DFT results

| compound | space group | case | theory | remark | result | expt. |
|---|---|---|---|---|---|---|
| monoclinic Li4P2Se6 | C2/m | - | r2SCAN+rVV10 | - | modulus of rigidity 17 GPa; elastic modulus (E) 41 GPa | - |
| NiIrGe2 | P21/m | - | r2SCAN | - | plasma energy ħω_p 3.74 eV; r.m.s. Fermi speed 6.16 ×10⁵ m/s; ρ_0λ product 23.2 ×10⁻¹⁶ Ω m²; smallest intraband plasma frequency 2.64 eV; maximum plasma frequency 4.94 eV; resistivity–mean free path product along the best axis 13.7 ×10⁻¹⁶ Ω m² | - |
| tetragonal Sr2MnPt4Ga3 | P-4m2 | - | r2SCAN | - | ρλ along the worst axis 35.9 ×10⁻¹⁶ Ω m² | - |
| tetragonal LiYPtGe2 | I-4m2 | - | r2SCAN | - | reflectance at 450 nm 44 %; reflectance at 550 nm 47 %; reflectance at 633 nm 42 %; reflectance at 650 nm 44 % | - |
| tetragonal LaNiRhSbAs | P4/nmm | - | r2SCAN | - | 4d orbital population per Rh atom (occupied states) 8.5; barycentre of the filled part of the Rh 4d band referenced to the Fermi energy -2.70 eV; 5s orbital population per Sb atom (occupied states) 1.5; barycentre of the filled part of the Sb 5s band referenced to the Fermi energy -10.34 eV; 5p orbital population per Sb atom (occupied states) 3.4; barycentre of the filled part of the Sb 5p band referenced to the Fermi energy -3.88 eV | - |
| NiSeO3 | Pnma | (110) surface, ending in half a plane of Se2O2 over O | r2SCAN+U | - | magnetization integrated within the sphere around each topmost Ni atom 1.65 μB | - |
| monoclinic Mn3(PO4)2 | P21/c | - | HSE06 | - | max abs(m) in Mn atomic spheres 4.26 μB | - |
| orthorhombic Ce2Zn3Ge6 | Cmcm | - | r2SCAN | - | Ce 5d PDOS at E_F (states/eV/Ce atom) 0.35; Ce 4f PDOS at E_F (states/eV/Ce atom) 0.61; Zn 3d PDOS at E_F (states/eV/Zn atom) 0.009; Ge 4s PDOS at E_F (states/eV/Ge atom) 0.023; Ge 4p PDOS at E_F (states/eV/Ge atom) 0.18 | - |
| cubic Cu6SnWSe8 | F-43m | at 600 K | r2SCAN | - | phonon frequency at 50% of cumulative κ_lat (grain size 100 nm) 30 1/cm; phonon frequency at 90% of cumulative κ_lat (grain size 100 nm) 67 1/cm | - |
| Fm-3m CaF2(111) on P4/mmm TiAl(001) | - | - | r2SCAN+rVV10 | this method missed its lab check | film ε_∞,zz (z along the surface normal) 2.21 | - |
| orthorhombic Hf4Fe3Rh | Pmmm | - | r2SCAN | - | d_NN(Hf–Fe) 2.69 angstrom; d_NN(Hf–Rh) 2.75 angstrom | - |
| rhombohedral Li4BaSb2 | R-3m | - | PBEsol | - | directionally averaged hole effective mass (harmonic mean) 0.318 m_0; isotropic shear modulus μ (Hill approximation) 24.48 GPa; isotropic Young's modulus in the Voigt–Reuss–Hill (VRH) scheme 58.23 GPa; elastic stiffness constant C11 73.37 GPa; elastic stiffness constant C12 13.00 GPa | - |
| Ti2PtPdGa2 | P-6m2 | - | r2SCAN | - | formation energy from the elements -0.8 eV per atom | - |
| rhombohedral ordered AlAs0.75Sb0.25 | R3m | - | HSE06 | - | theoretical min. direct gap 1.469 eV | - |
| monoclinic Rb3TlU2Te6 | C2/m | - | r2SCAN+rVV10 | - | net magnetization 0.0 μB per atom | - |
| hexagonal Pd9Cu3B5 | P-62m | - | r2SCAN | - | Pd 4d PDOS at E_F (states/eV/Pd atom) 0.15; Cu 3d PDOS at E_F (states/eV/Cu atom) 0.10; B 2p PDOS at E_F (states/eV/B atom) 0.24 | - |
| monoclinic Ag2Hg2GeO5 | C2 | no spin | r2SCAN+rVV10 | - | cell volume per atom 15 Å^3/atom | - |
| monoclinic Li2YNpS4 | P2/m | - | r2SCAN | - | formation energy from the elements -2.0 eV per atom | - |
| LaNiPdGa2 | P4/nmm | - | r2SCAN | - | formation energy from the elements -0.7 eV per atom | - |
| cubic Rh2CuGe | Fm-3m | - | PBEsol | - | dimensionless electron–phonon coupling λ_el-ph 0.130; electron mean free path at 300 K 25.39 nm | - |
| B2CSe | I-42d | - | PET-OMat-S (machine-learned potential) | - | formation energy from the elements 0.1 eV per atom | - |
| tetragonal CuZn2GaTe4 | I-42m | +0.8% biaxial strain in the (100) plane | Hartree-Fock | - | strain energy E_s 0.756 meV per atom; avg. in-plane stress (+ = tension) 0.486 GPa | - |
| monoclinic Cu4AlGaS6 | Cm | +2.4% biaxial strain in the (001) plane, other dimensions held | PET-OMAD-S (machine-learned potential) | without LO-TO splitting | highest optical phonon frequency at Γ 404 1/cm | - |
| RuB2 (100)/Mg2Ge (111) stack | - | - | r2SCAN+rVV10 | - | shortest distance across the interface 2.35 angstrom; interface dipole Δ 2.69 eV | - |
| ScSe2Br2 | P-1 | - | r2SCAN+rVV10 | - | theoretical minimum direct energy gap 1.47 eV | - |
| Ca2CuF8 | C2/m | - | r2SCAN | - | energy above hull (E_hull) 40 meV per atom; atomization energy per atom 4.26 eV per atom; theoretical density 3.47 g/cc | - |
| rhombohedral SnP2S6 | R3 | on the r2SCAN+rVV10 structure | HSE06 | - | theoretical band gap 2.2 eV | band gap 2.3 eV (layered rhombohedral R3, single crystal, UV-Vis-NIR transmission) |
| monoclinic Li3CuF7 | Cm | - | r2SCAN | - | spacing between the uppermost valence band and the next one of like spin 0.19 eV | - |
| hexagonal WMo2VS8 | P-6m2 | neutral oxygen at an interstitial site, 36-atom cell | r2SCAN+rVV10 | - | D(E) averaged from about 0.4 eV below to about 0.4 eV above E_F 0.106 states/eV per atom; spin polarization P close to the Fermi level -45.74 %; net μ_spin per cell 2.88 μB; maximum local spin moment 0.944 μB | - |
| P6/mmm SrAg5(10-10) on I41/amd TiO2(101) | - | - | r2SCAN+rVV10 | - | shortest distance across the interface 2.42 angstrom; interface dipole Δ -1.90 eV | - |
| CdC4N2H4Cl2 | C2/m | N vacancy | HSE06 | - | (0/-) acceptor level above the valence band 2.69 eV; (0/-) acceptor level below the conduction band 1.16 eV | - |
| ScNi4Cu | F-43m | at 6 GPa | r2SCAN | without LO-TO splitting | highest optical phonon frequency at Γ 421 1/cm | - |